formula & symmetry & system & functional & result & lab value \\
\hline
scheelite-type VScO4 & No. 88 & - & r²SCAN+D3(BJ) & V/N 10.3 Å³/atom & VScO4 (I41/amd): volume 11.72 Å³/atom (diffraction) \\
BaPbF6 & R-3 & +6.75% shear strain between [1-100] and [0001] & HSE06 & computed band gap 5.36 eV & - \\